At the r²SCAN level, alpha-Ti [P63/mmc] shows a zero point swelling of 0.34 % of volume, a volume at 300 K of 17.44 Å³/atom, a density at 300 K of 4.56 g/cm³, a static bulk modulus of 117 GPa, a bulk modulus at 0 K of 116 GPa and a bulk modulus at 300 K of 114 GPa. In experiments on it, the volume is 17.66 Å³/atom (diffraction), the density is 4.5 g/cm³ (wire) and the bulk modulus is 105.1 GPa (300 K).
At the r²SCAN level, thiospinel CuIr2S4 [Fd-3m] shows a zero point swelling of 0.46 % of volume, a volume at 300 K of 17.25 Å³/atom, a density at 300 K of 7.92 g/cm³, a static bulk modulus of 124 GPa, a bulk modulus at 0 K of 121 GPa and a bulk modulus at 300 K of 119 GPa. In the lab, it shows a volume of 17.05 Å³/atom (295 K, diffraction) and a density of 7.84 g/cm³ (cuproiridisite).